{"compound": "Zr5Mo", "space_group": "P4/mmm", "method": "r2SCAN", "atomic volume [Å^3/atom]": 21.8}
{"compound": "Zr3Al4C6", "space_group": "R-3m", "method": "r2SCAN", "atomic volume [Å^3/atom]": 12.2, "experiment": "Zr3Al4C6 (R3m): volume 11.97 Å³/atom (diffraction)"}
{"compound": "Zr2TaSe4Te2", "space_group": "C2/m", "method": "HSE06", "atomic volume [Å^3/atom]": 28.8}
{"compound": "Ba2HgBiP", "space_group": "P21/m", "method": "r²SCAN+rVV10", "atomic volume [Å^3/atom]": 36.1}
{"compound": "V2Pd3", "space_group": "I4/mmm", "method": "PBEsol", "atomic volume [Å^3/atom]": 13.8}
{"compound": "La4NiIn3", "space_group": "Pmm2", "method": "vdW-DF2", "atomic volume [Å^3/atom]": 33.0}
{"compound": "TiFePdGa", "space_group": "F-43m", "method": "r2SCAN", "atomic volume [Å^3/atom]": 13.9}
{"compound": "Ba2SrOs3O12", "space_group": "R-3m", "method": "r2SCAN", "atomic volume [Å^3/atom]": 14.0}
{"compound": "Y2Mn3FeSi4", "space_group": "P-4m2", "method": "r2SCAN", "atomic volume [Å^3/atom]": 16.4}
{"compound": "ZrSiO4", "space_group": "I-4m2", "method": "HSE06", "atomic volume [Å^3/atom]": 23.2, "experiment": "ZrSiO4 (I41/amd): volume 10.99 Å³/atom (diffraction)"}
{"compound": "TiSiC2", "space_group": "R3m", "method": "PET-OMat-S (machine-learned potential)", "atomic volume [Å^3/atom]": 11.9}
{"compound": "Y3Au4Al4", "space_group": "Immm", "method": "r2SCAN", "atomic volume [Å^3/atom]": 20.0}
{"compound": "C14H20N2O2S", "space_group": "P-1", "method": "r²SCAN+rVV10", "atomic volume [Å^3/atom]": 9.1}
{"compound": "Rb3AuPb4", "space_group": "Pmmn", "method": "r2SCAN", "atomic volume [Å^3/atom]": 41.5}
{"compound": "cubic CsTaO3", "method": "vdW-DF3-opt1", "atomic volume [Å^3/atom]": 13.8}
{"compound": "YPdMn", "space_group": "Pmma", "method": "r2SCAN", "remark": "not the ground state; doubtful", "atomic volume [Å^3/atom]": 19.0}